DFT results

When Nb12NiIn3 (Pmmm) is calculated with r²SCAN, the formation energy from the elements is -0.04 eV per atom. When HoFeO3 (Pnma) is measured, the volume is 11.22 Å³/atom (diffraction). We ran r2SCAN+D3 on HoFeO3 (holmium ferrite) (No. 62) and found that its average volume per atom is 11.0 Å³ per atom. When Ba3Pb(SO4)4 (No. 6) is calculated with r2SCAN shifted to the HSE06 gap + spin-orbit coupling, the photon energy at which the direct absorption coefficient reaches 1 μm⁻¹ is 5.65 eV, the computed absorption onset energy minus bandgap is 0.05 eV, the photon energy at which the direct absorption coefficient reaches 10 μm⁻¹ is 5.67 eV, the direct optical absorption coefficient α at λ = 589 nm is 0.00 per μm and the photovoltaic efficiency limit of a 0.5 μm film from direct optical transitions is 0.0 %. We ran r2SCAN+rVV10 on Ag2AuS2 (No. 139) and found that its formation energy from the elements is -0.08 eV per atom. We ran r²SCAN on CaY4S7 (No. 8) and found that its valence-band separation E_v1 − E_v2 is 0.28 eV. We ran r²SCAN on Sr2Cu3O5 (No. 65) (300 K) and found that its median group velocity of heat-carrying phonons along the direction of highest thermal conductivity is 2.6 km/s and its median relaxation time τ of the heat carriers in the direction of maximum thermal conductivity is 4.9 ps. We ran r2SCAN+rVV10 on the (110) face of P (elemental phosphorus) (No. 12) and found that its surface energy σ is 0.14 J m-2. When niobium at the titanium position in ZnTiF6 (zinc fluorotitanate) (No. 148) is calculated with r2SCAN with HSE06 band edges (remark: further charges may be stable), the trap level E_t − E_v (+/0) is 5.16 eV. When VFe4Ir15 (No. 123) is calculated with r²SCAN, the D(E_F) is 0.86 per eV per atom. When Ba8HfTi7O24 (No. 107) is calculated with r²SCAN, the bulk modulus is 124 GPa. We ran r2SCAN+rVV10 on Mn2TiSe3 (No. 6) and found that its manganese 3d occupation number per atom is 5.5, its centre of gravity of the occupied Mn 3d states with respect to the Fermi energy is -3.34 eV, its titanium 3d occupation number per atom is 2.9, its centre of gravity of the occupied Ti 3d states with respect to the Fermi energy is -2.34 eV, its selenium 4p occupation number per atom is 4.8 and its centre of gravity of the occupied Se 4p states with respect to the Fermi energy is -3.96 eV. When bcc lanthanum metal is calculated with r2SCAN+rVV10 (remark: the magnetic order is undecided), the largest local moment is 0.34 μB, the saturation magnetisation μ_0M_s is 0.17 T, the unsigned degree of spin polarisation at E_F is 35 % and the energy change from FM to the most stable non-FM ordering is 19 meV per magnetic atom. We ran MACE-MPA-0+D3(BJ) (machine-learned potential) on InSbS3 (No. 36) and found that its wavenumber of the lowest-lying optical phonon at the Brillouin zone centre (negative if imaginary) is 23.77 cm-1. We ran HSE06 on a vanadium vacancy in Mg2VN3 (No. 36) (remark: further charges may be stable) and found that its trap level E_t − E_v (3+/+) is 0.69 eV, its trap depth E_c − E_t (3+/+) is 2.36 eV, its trap level E_t − E_v (+/0) is 2.16 eV, its trap depth E_c − E_t (+/0) is 0.89 eV, its trap level E_t − E_v (0/-) is 2.87 eV and its trap depth E_c − E_t (0/-) is 0.19 eV. We ran r²SCAN on Sr2Pd7 (No. 166) and found that its Bader partial charge averaged over Sr sites is 1.39 e and its Bader partial charge averaged over Pd sites is -0.40 e. We ran r2SCAN+rVV10 with HSE06 band edges on perovskite CaSnO3(010) with an AgGaS2(101) overlayer and found that its ΔE_v (AgGaS2 relative to CaSnO3) is 2.12 eV and its ΔE_c (AgGaS2 relative to CaSnO3) is 0.18 eV. When LiTiBr4 (P2/m) is calculated with r2SCAN+U+rVV10, the titanium 3d occupation number per atom is 2.5, the centre of gravity of the occupied Ti 3d states with respect to the top of the valence band is -1.95 eV, the bromine 4p occupation number per atom is 5.5 and the centre of gravity of the occupied Br 4p states with respect to the top of the valence band is -2.39 eV. We ran r²SCAN on Sr2ZnSnS5 (Cmc21) and found that its powder d_eff is 9.69 pm/V, its maximum SHG coefficient d for parallel pump and harmonic polarizations is 15.5 pm/V and its Miller's delta is 0.083 pm/V. When Zn2AsI (No. 122) is calculated with r2SCAN+rVV10, the formation energy from the elements is -0.38 eV per atom. When GaCrIrO6 (No. 102) is calculated with r2SCAN+U, the absolute value of eQV_zz/h at the chromium nucleus is 10.2 MHz and the frequency of the uppermost Cr NQR line is 5.65 MHz. We ran a dielectric-dependent hybrid + spin-orbit coupling on Ba0.5Sr0.5ZrO3/PbZrO3, pseudomorphic on Ba0.5Sr0.5ZrO3(001) (remark: this method failed a lab check: barrier for electrons) and found that its ΔE_c (PbZrO3 relative to Ba0.5Sr0.5ZrO3) is -1.132 eV. When K2NaGaP2 (No. 72) (300 K) is calculated with r2SCAN+rVV10, the 50% quantile of the κ_L-weighted phonon frequency distribution is 50 cm-1 and the 90% quantile of the κ_L-weighted phonon frequency distribution is 133 cm-1. When RbMnTe2 (I-4m2) is calculated with r2SCAN+rVV10, the Bader partial charge averaged over Rb sites is 0.78 e, the Bader partial charge averaged over Mn sites is 0.93 e and the Bader partial charge averaged over Te sites is -0.85 e. We ran HSE06 on ZrCr2SiC4 (No. 156) (with the lattice vectors of TiCr2SiC4) and found that its wavenumber of the lowest-lying optical phonon at the Brillouin zone centre (negative if imaginary) is 80.10 cm-1.